When Li<sub>2</sub>Ti<sub>2</sub>CO<sub>2</sub> (R-3m, #166) is calculated with r2SCAN+rVV10, the width of the hyperbolic range of photon energy is 1.43 eV, the chroma C* is 15, the lightness L* is 65, the redness a* is 2, the yellowness b* is 15 and the least plasma energy over polarisations is 0.37 eV. We ran r2SCAN meta-GGA on CeRuC<sub>2</sub> (Cmcm, #63) and found that its density is 8.24 g/cm³, its energy above competing phases is -42 meV/atom, its cohesive energy is 6.68 eV/atom and its states at Fermi level is 0.50 per eV per atom. We ran r2SCAN meta-GGA on TaBr<sub>2</sub>F<sub>2</sub> (Cmmm, #65) and found that its least plasma energy over polarisations is 0.02 eV, its share of sunlight that a flat surface absorbs is 74 %, its plasmonic quality −ε1/ε2 at 633 nm is 0.00, its reflectance at 633 nm is 23 % and its transmittance of daylight through a film 10 nm thick is 96 %. When hexagonal MgB<sub>2</sub> (+0.8% uniaxial strain along [0001]) is calculated with CHGNet 0.3.0 (machine-learned potential), the volume is 9.7 Å³ per atom. As measured, unstrained MgB2 (P6/mmm) has a volume of 9.68 Å³/atom (diffraction). When hawleyite (CdS) (at 8 GPa) is calculated with DFT (PBE), the electron effective mass is 0.13 electron masses. In the lab, CdS (phase not stated) at ambient pressure shows an electron mass of 0.2 m_e (isotropic). When half-Heusler YPtSb is calculated with PET-OMAD-S (machine-learned potential), the shear modulus (Hill average) is 52.45 GPa, the Young's modulus (Hill average) is 134.8 GPa, the elastic constant C11 is 169.9 GPa, the elastic constant C12 is 71.99 GPa, the elastic constant C44 is 54.91 GPa and the Poisson's ratio (Hill average) is 0.285. We ran r2SCAN+rVV10 on Pd2As (P-62m) (no spin) and found that its density is 10.33 g/cm³, its cohesive energy is 4.36 eV/atom and its states at Fermi level is 0.543 per eV per atom. Experiment gives Pd2As (β, Fe2P type (C22), P-62m) a density of 10.33 g/cm³ (directly measured density). When vacancy-ordered double perovskite Cs<sub>2</sub>WCl<sub>6</sub> is calculated with DFT (PBEsol), the bulk modulus is 12 GPa. When NaMgAlF6 (Pc) is calculated with r2SCAN meta-GGA, the formation energy is -3.68 eV per atom. We ran DFT (PBEsol) on AuCuIn<sub>2</sub> (P-3m1, #164) and found that its lowest optical phonon at the zone centre (negative if imaginary) is 95.83 cm⁻¹, its resistivity from phonons at 300 K (in the basal plane) is 7.279 μΩ cm, its resistivity from phonons at 300 K (along c) is 10.01 μΩ cm, its electron-phonon coupling constant λ is 0.497 and its electrons' mean free path at 300 K is 11.55 nm. We ran anisotropic Eliashberg theory in PBEsol on alpha-Ti<sub>3</sub>SiC<sub>2</sub> and found that its superconducting temperature by anisotropic Eliashberg theory is 0.0 K. We ran DFT-LDA on a two-dimensional (2D) nanosheet of VSSe (P3m1, #156) (1 layer) (remark: doubtful) and found that its work function is 5.06 eV. When LaNi2Si2 (I4/mmm) (on the lattice of LaNi2P2) is calculated with DFT (PBEsol), the mean distance to the nearest neighbour is 2.439 Å and the mean distance from the Si site to its 5 nearest neighbours is 2.323 Å. When Hf<sub>4</sub>Ti<sub>2</sub>C (R-3m, #166) is calculated with PBEsol with the coupling to phonons, the Sommerfeld coefficient γ is 13.06 mJ/(mol K²). When Ta6NbGe (Pmm2) is calculated with r2SCAN meta-GGA, the density is 14.63 g/cm³, the energy above competing phases is 43 meV/atom, the cohesive energy is 7.40 eV/atom and the states at Fermi level is 0.81 per eV per atom. We ran r2SCAN+rVV10 on RbAu (P63/mmc) and found that its magnetic moment is 0.00 μB per atom. We ran r2SCAN meta-GGA on MnP-type PtGe (Pnma, #62) and found that its share of sunlight that a flat surface absorbs is 46 %, its plasmonic quality −ε1/ε2 at 800 nm is 0.00, its reflectance at 800 nm is 49 %, its transmittance of daylight through a film 10 nm thick is 21 % and its contrast of the reflectance between polarisations at 800 nm is 11 points. When LiPdGa<sub>2</sub> (Fm-3m, #225) is calculated with DFT-LDA, the density of states within about 0.2 eV of the Fermi level is 0.209 states/eV per atom and the mean Fermi velocity is 11.11 10⁵ m/s. When BaCu<sub>2</sub>S<sub>2</sub> (I4/mmm, #139) is calculated with DFT (PBE) (remark: doubtful), the hole mass (harmonic mean over directions) is 0.391 m_e. When 2H-AlN (-0.5% biaxial strain in the (0001) plane) is calculated with DFT (PBEsol), the shear modulus (Hill average) is 119.9 GPa, the Young's modulus (Hill average) is 301.6 GPa, the elastic constant C11 is 388.8 GPa, the elastic constant C12 is 144.5 GPa and the elastic constant C13 is 109.1 GPa. As measured, unstrained AlN (P63mc) has a shear modulus of 126 GPa (ceramic, hot-pressed) and a C13 of 100 GPa. As measured, unstrained AlN (hexagonal, P63mc) has a Young's modulus of 308 GPa (ceramic). As measured, unstrained AlN (wurtzite, P63mc) has a C11 of 410 GPa (300 K) and a C12 of 148.4 GPa. When tetragonal PtS (-3% biaxial strain in the (001) plane) is calculated with r2SCAN meta-GGA, the strain normal to the (001) plane is 2.488 %. We ran r2SCAN meta-GGA on Cu<sub>2</sub>MnSiTe<sub>4</sub> (Pmn2<sub>1</sub>, #31) and found that its formation energy is -0.23 eV per atom. When NbFe<sub>4</sub>Al<sub>5</sub> (Cmmm, #65) is calculated with r2SCAN meta-GGA, the formation energy is -0.25 eV per atom. We ran HSE06 hybrid DFT on Li2FeN2 (Ibam) and found that its theoretical band gap is 0.99 eV. We ran r2SCAN+rVV10 on YInS3 (R3m) and found that its density-of-states mass of the electrons is 0.25 mₑ, its electron mass in the lightest direction is 0.23 mₑ, its electron mass in the heaviest direction is 0.35 mₑ, its electrons' distance to the next band at their edge is 2.73 eV, its density-of-states mass of the holes is 3.44 mₑ and its hole mass in the lightest direction is 1.40 mₑ. When RbNbO<sub>3</sub> (I4/mmm, #139) is calculated with r2SCAN meta-GGA, the formation energy is -2.62 eV per atom. We ran HSE06 hybrid DFT on Tl<sub>2</sub>PdS<sub>2</sub> (Pbam, #55) and found that its theoretical band gap is 0.57 eV. When TiSnS<sub>4</sub> (Imma, #74) (-0.5% uniaxial strain along [010]) is calculated with DFT (PBE), the longest distance from Ti to its first shell of neighbours is 2.497 Å and the mean transverse strain is 0.127 %. We ran DFT-LDA on pseudocubic CdIn<sub>2</sub>Se<sub>4</sub> (under +1% of biaxial strain in the (001) plane) and found that its theoretical widest gap near the Fermi level is 0.729 eV and its theoretical gap between filled and empty levels is 0.729 eV. Experimentally, unstrained CdIn2Se4 (α, P-42m) has a band gap of 1.55 eV (indirect, photoconductivity). When B1 KF (+2% biaxial strain in the (001) plane, other dimensions held) is calculated with PBEsol+D3(BJ), the theoretical smallest direct gap is 6.128 eV. As measured, unstrained KF (Fm-3m) has a band gap of 11.0 eV. When epsilon-TiH2 (I4/mmm) is calculated with time-dependent r2SCAN, the main peak of electron energy loss by TDDFT is 21.1 eV. We ran WC on zincblende AlP (F-43m, #216) (-0.8% biaxial strain in the (110) plane) (remark: without LO-TO splitting) and found that its highest zone-center phonon is 442 cm⁻¹. Measurements on unstrained AlP (F-43m) find a zone-centre TO phonon of 54.6 meV (300 K).